First-principles data

When LiCu3HfTe4 [P-43m] is calculated with r2SCAN+rVV10, the volume is 25.4 Å^3/atom.

When zinc-blende GaAs [F-43m] (+4.5% biaxial strain in the (001) plane) is calculated with GFN1-xTB (tight binding), the volume is 25.0 Å^3/atom. In the lab, unstrained GaAs (F-43m) shows a volume of 22.59 Å³/atom (diffraction).

We ran PET-OMAD-S (machine-learned potential) on rock-salt ZrC (pressure: 8 GPa) and found that its volume is 12.3 Å^3/atom. Experiment gives ZrC (Fm-3m) at ambient pressure a volume of 12.98 Å³/atom (298 K, diffraction).

We ran r2SCAN+rVV10 on LaVO3(TeO3) [P2_1] (spin-paired calculation) and found that its volume is 14.7 Å^3/atom.